Calculated properties

When GaP3O9 [P21/c] is calculated with DFT-r2SCAN, the rms displacement at 298 K (Ga, a) is 0.071 Å, the rms displacement at 298 K (Ga, b) is 0.076 Å, the rms displacement at 298 K (Ga, c) is 0.073 Å, the rms displacement at 298 K (P, a) is 0.082 Å, the rms displacement at 298 K (P, b) is 0.078 Å and the rms displacement at 298 K (P, c) is 0.076 Å.
We ran r2SCAN+D3(BJ) on a sheet of HfSbSe4 [C2/m] (1 layer) and found that its mean distance to the nearest neighbour is 2.691 Å, its height between the outermost atoms is 3.172 Å, its lattice constant a is 3.785 Å and its lattice constant b is 6.754 Å.
When AgBi2O6Pt [R3, no. 146] is calculated with DFT-r2SCAN, the mean Bader charge (Ag) is 0.69 e, the mean Bader charge (Bi) is 2.03 e, the mean Bader charge (Pt) is 1.64 e and the mean Bader charge (O) is -1.06 e.
We ran DFT-r2SCAN on V13Rh3 [Amm2] and found that its plasma frequency is 4.02 eV, its rms Fermi velocity is 3.47 ×10⁵ m/s, its resistivity times mean free path is 11.7 ×10⁻¹⁶ Ω m², its lowest plasma frequency is 3.94 eV, its highest plasma frequency is 4.07 eV and its resistivity times mean free path along best axis is 11.6 ×10⁻¹⁶ Ω m².
As measured, B2Ru3Y (P6/mmm) has an electron–phonon coupling constant of 0.35 (polycrystal, by McMillan's formula, inverted McMillan formula) and a superconducting temperature of 0.71 K (from the heat capacity, on a polycrystal). We ran DFT-r2SCAN on B2Ru3Y [P6/mmm, no. 191] and found that its electron phonon coupling lambda is 0.66, its three lowest branches share of lambda is 44 %, its superconducting temperature is 3.4 K, its superconducting temperature anisotropic is 5.2 K, its superconducting temperature by McMillan's formula is 3.9 K and its superconducting temperature by Allen and Dynes formula is 4.0 K.
When hafnium indium carbide [R3m, no. 160] is calculated with DFT-r2SCAN, the volume is 18 Å³/atom.
We ran r2SCAN+rVV10 on ordered Mg0.5Zn0.5Se [R3m, no. 160] (temperature: 300 K) and found that its frequency below which heat is carried in 100 nm grains (50%) is 64 cm-1 and its frequency below which heat is carried in 100 nm grains (90%) is 116 cm-1.
We ran r2SCAN with HSE06 band edges on a Se interstitial in ordered Cd0.2Zn0.8Se [I-4m2, no. 119] and found that its zero phonon line (electron capture at charge +1) is 1.84 eV, its relaxation energy (electron capture at charge +1) is 0.23 eV, its mean phonon energy (electron capture at charge +1) is 24 meV, its lower bound on the Huang Rhys factor (electron capture at charge +1) is 9.4, its classical barrier to nonradiative capture (electron capture at charge +1) is 2.87 eV and its emission peak if radiative (electron capture at charge +1) is 1.62 eV.
We ran r2SCAN+rVV10 on BrGaS [Pca2_1, no. 29] and found that its electron mass (along c) is 0.34 m_e, its electron mass (along a) is 0.54 m_e and its electron mass (along b) is 0.55 m_e.
When CuMg2Ni [Fm-3m, no. 225] is calculated with DFT-r2SCAN, the plasma frequency is 7.24 eV, the rms Fermi velocity is 8.45 ×10⁵ m/s and the resistivity times mean free path is 8.05 ×10⁻¹⁶ Ω m².
We ran HSE06 + spin-orbit coupling on the Si1−xSnx (x = 0.09375)/Ge heterojunction, strained to Si (001) and found that its electron barrier from the first layer into the second is 0.429 eV, its calculated first layer's gap is 0.693 eV and its calculated second layer's gap is 0.455 eV.
We ran DFT-r2SCAN on AsRuSe [P2_1, no. 4] and found that its elastic constant (C46) is -23.5 GPa.
We ran r2SCAN+rVV10 on Bi2LaZn [I4/mmm, no. 139] and found that its interband ε2 (0.5 eV) is 39, its interband ε2 (0.75 eV) is 27, its interband ε2 (1 eV) is 30, its interband ε2 (1.25 eV) is 29, its interband ε2 (1.5 eV) is 23 and its interband ε2 (2 eV) is 24.
We ran DFT-PBEsol on a thin (100)-oriented layer of Al2CaZn2 (ca. 8 Å thick, outermost aluminum exchanged for silicon) and found that its work function is 4.0 eV.
When p-type conduction in ordered In0.5Al0.5Sb [I-42d, no. 122] is calculated with r2SCAN + spin-orbit coupling (remark: The undoped crystal's own electrons and holes change the coefficient by 10 μV/K or more up to 10¹⁸ per cm³ at 900 K, and the second set's often at heavier doping and lower temperature too. Those values hang on the gap, and on giving electrons and holes the same relaxation time. r2SCAN usually makes a gap too narrow. HSE06 gives these bands a gap of 1.15 eV), the Seebeck coefficient at 300 K (doping 1e+18 per cm³) is 418 μV/K, the Seebeck coefficient at 300 K (doping 1e+19 per cm³) is 227 μV/K, the Seebeck coefficient at 300 K (doping 1e+20 per cm³) is 81 μV/K and the Seebeck coefficient at 300 K (doping 1e+21 per cm³) is 26 μV/K.
When IrSi2Zr2 [P4/mbm, no. 127] is calculated with PBEsol + spin-orbit coupling, the plasma energy is 2.2 eV, the root mean square Fermi speed is 0.24 ×10⁶ m/s, the states of both spins at Fermi level is 0.53 per eV per atom, the electron phonon coupling lambda is 0.36, the transport electron phonon coupling is 0.38 and the phonon energy below which half of the transport coupling lies is 18 meV.
When Ag3Cl7Re [Cm, no. 8] is calculated with r2SCAN+rVV10, the sizes of spin moments (with spin-orbit coupling, Re) is 1.67 μB.
We ran r2SCAN+rVV10 on Pm-3m TlBr(110) on I41/amd TiO2(112), fit 2 and found that its work of separation is 0.307 J/m², its shortest distance across is 2.57 Å and its interface dipole is -0.876 eV.
We ran HSE06 + spin-orbit coupling on AsAuO3 [C2/m, no. 12] and found that its undoped conductivity over relaxation time (best conducting, 300 K) is 0.0060 ×10¹⁸ per Ω m s, its undoped conductivity over relaxation time (best conducting, 600 K) is 0.28 ×10¹⁸ per Ω m s, its undoped conductivity over relaxation time (best conducting, 900 K) is 1.3 ×10¹⁸ per Ω m s, its undoped conductivity over relaxation time (second, 300 K) is 0.0038 ×10¹⁸ per Ω m s, its undoped conductivity over relaxation time (second, 600 K) is 0.17 ×10¹⁸ per Ω m s and its undoped conductivity over relaxation time (second, 900 K) is 0.75 ×10¹⁸ per Ω m s.
We ran r2SCAN+rVV10 with HSE06 band edges on an As interstitial in AlAs3In2 [I-4m2, no. 119] and found that its zero phonon line (electron capture at charge +1) is 0.67 eV, its relaxation energy (electron capture at charge +1) is 1.25 eV, its mean phonon energy (electron capture at charge +1) is 9 meV, its lower bound on the Huang Rhys factor (electron capture at charge +1) is 135.6 and its classical barrier to nonradiative capture (electron capture at charge +1) is 0.07 eV.
We ran DFT-r2SCAN on CHoRh3 [Pm-3m, no. 221] and found that its unscreened plasma energy of free electrons is 1.99 eV, its lowest plasmon is 7.81 eV, its sunlight absorbed by an opaque piece is 48 %, its daylight through a 10 nm film is 16 % and its mean interband ε2 from 800 to 2500 nm is 24.
We ran r2SCAN+rVV10 on amorphous Ge15P15Se35Te35 (remark: a learned potential made the glass; this method failed its lab check; its conductivities tend to be low) and found that its Allen-Feldman thermal conductivity (100 K) is 0.115 W/(m K), its Allen-Feldman thermal conductivity (150 K) is 0.120 W/(m K), its Allen-Feldman thermal conductivity (200 K) is 0.122 W/(m K), its Allen-Feldman thermal conductivity (250 K) is 0.123 W/(m K), its Allen-Feldman thermal conductivity (400 K) is 0.124 W/(m K) and its Allen-Feldman thermal conductivity (500 K) is 0.124 W/(m K).
We ran DFT-HSE06 on CuGaCrO4 [P4122] and found that its sizes of the largest moments within atomic spheres (Cr) is 2.42 μB and its sizes of the largest moments within atomic spheres (Cu) is 0.77 μB.
We ran r2SCAN+rVV10 on NdS2(011) on a VS4(11-1) substrate and found that its work of separation is 0.50 J/m², its shortest distance across is 2.93 Å and its interface dipole is 0.14 eV.
When CuO3S [C2/m, no. 12] is calculated with r2SCAN+rVV10, the calculated least direct gap is 1.15 eV.
We ran DFT-r2SCAN on Pd8In2Se [P4/mmm] and found that its percent change of axes for 1 percent of volume (a) is 0.34 and its percent change of axes for 1 percent of volume (c) is 0.33.
When Ta substituting for Hf in K2PbHfSe4 [P2/m] (1 in 4) is calculated with DFT (LDA) (remark: doubtful: the moment doesn't fit the electron count, so bands are partly filled on this k-mesh), the net spin moment of the cell is 0.744 μB and the largest spin moment on one atom is 0.345 μB.
When Pm-3m MgAg(100) on P-6m2 WC(10-10) is calculated with r2SCAN+rVV10, the work of separation is 2.62 J/m², the shortest distance across is 2.17 Å and the contact potential is -2.01 eV.
Experimentally, Zn2Zr (Fd-3m) has a volume of 16.86 Å³/atom (diffraction). When C15 Zn2Zr [Fd-3m, no. 227] is calculated with DFT-r2SCAN, the volume is 17 Å³/atom.
We ran DFT-r2SCAN on ScZrCu [C2/m] and found that its energy of formation is -0.1 eV/atom.
When CrGdO6S [P-31c, no. 163] is calculated with r2SCAN+U, the net moment is 0.0 μB/atom.
We ran DFT-r2SCAN on Ca2B2O5 [P21/c] and found that its rms displacement at 298 K (O, a) is 0.111 Å, its rms displacement at 298 K (O, b) is 0.089 Å and its rms displacement at 298 K (O, c) is 0.087 Å.